Compound	Symmetry	Case	Functional	Remark	Result	experiment
Ba2LaRhO6	Fm-3m	-	HSE	-	calculated VBM–CBM gap 1.17 eV	-
Y<sub>4</sub>Ru<sub>2</sub>Cu	R-3m	-	r²SCAN	-	bulk modulus 85 GPa	-
BaMn<sub>2</sub>P<sub>2</sub>	I4/mmm	-	r²SCAN	-	EFG V<sub>zz</sub> (Ba) -4.84 ×10²¹ V/m²; η<sub>Q</sub>(Ba) 0.00; Ba quadrupolar coupling magnitude 27.6 MHz; highest Ba NQR frequency 13.8 MHz; EFG V<sub>zz</sub> (Mn) 2.88 ×10²¹ V/m²; η<sub>Q</sub>(Mn) 0.00	-
IrIn<sub>2</sub>	Fm-3m	-	optB88-vdW	-	near-Fermi-level density of states (DOS, window half-width ≈ 0.4 eV) 0.459 states/eV per atom	-
Y<sub>4</sub>Cu<sub>2</sub>AuSb<sub>8</sub>	I-42m	-	r²SCAN	-	density of electronic states at ε<sub>F</sub> 0.29 per eV per atom	-
Y2TiAl	Immm	-	r²SCAN	the magnetic order is undecided	highest magnetic moment on any atom 0.69 μ_B; saturation magnetization 0.09 T; abs(P(E<sub>F</sub>)) 26 %	-
VTa<sub>2</sub>NbC<sub>4</sub>	R3m	(11-20) surface plane, film thickness 7.7 Å	GGA-PBEsol	-	WF 4.15 eV	-
Pt<sub>5</sub>AuZn<sub>2</sub>	Pbam	-	r²SCAN	-	mean ε2 over 800–2500 nm (interband only, no Drude term) 40	-
Mn<sub>3</sub>Si (trimanganese silicide)	P6<sub>3</sub>/mmc	in the Mn<sub>3</sub>Ge lattice	PBEsol+DMFT	-	maximum PM-phase persistent d-shell moment 1.482 μ_B; max. d-shell μ<sub>inst</sub> 2.412 μ_B; quasiparticle mass renormalisation 3.336	-
CsLiTiS3	Cmcm	-	r²SCAN	-	Li quadrupolar coupling magnitude 0.046 MHz; highest Li NQR frequency 0.024 MHz; EFG V<sub>zz</sub> (Ti) 0.94 ×10²¹ V/m²; η<sub>Q</sub>(Ti) 0.62; Ti quadrupolar coupling magnitude 5.63 MHz; highest Ti NQR frequency 1.16 MHz	-
Zr<sub>3</sub>O	R-3c	+3% (11-20) biaxial strain	r²SCAN	-	cell parameter a 5.739 Å; lattice constant c 16.05 Å; crystal density 6.520 g/cm^3; mean nearest-neighbor separation 2.277 Å; d<sub>min</sub>(Zr–first shell) 2.250 Å; maximum distance from Zr to its first-shell neighbors 2.357 Å	unstrained Zr3O (R-3c): a = 5.63, c = 15.592 Å (diffraction)
La<sub>2</sub>NiSnS<sub>6</sub>	P2<sub>1</sub>/m	-	r²SCAN+rVV10	-	crystal density 5.19 g/cm^3; E<sub>compound</sub> − E<sub>competing</sub> phases 85 meV/atom; atomization energy per atom 5.01 eV/atom; DOS at the Fermi level 0.20 per eV per atom	-
PbGdAgTe<sub>3</sub>	P2<sub>1</sub>/m	-	r²SCAN+rVV10	-	average QTAIM charge of Ag 0.04 e; average QTAIM charge of Pb 0.88 e; average QTAIM charge of Gd 1.72 e; average QTAIM charge of Te -0.88 e	-
SrZrGe<sub>2</sub>O<sub>7</sub>	C2	(11-1) surface plane, O termination above O and Zr and, on the other side, O termination above Sr	r²SCAN	-	average surface energy 1.33 J m⁻²; average of the principal surface stresses (mean of both faces, tension positive) 1.3 N/m	-
Al2TeS4	I4/m	at 600 K	r²SCAN	-	lattice thermal conductivity along the a axis within a single 100 nm grain 2.0 W/(m K); κ<sub>L</sub> ∥ b (within one 100 nm grain) 2.0 W/(m K); lattice thermal conductivity along the c axis within a single 100 nm grain 2.9 W/(m K)	-
Cu<sub>3</sub>AsS<sub>1.5</sub>Se<sub>2.5</sub>	I-42m	randomly substituted solid solution	HSE	-	calculated minimum vertical gap between the valence and conduction bands 0.24 eV	-